DFT results

With an estimate of Ce³⁺'s light (r²SCAN+U ΔSCF and a learned potential's force constants, scaled to measurement), we obtain for Al1 Ca1 F1 O4 Sr2 (Ima2, #46) an estimated Ce³⁺ 5d–4f photoluminescence (PL) energy of 3.14 eV.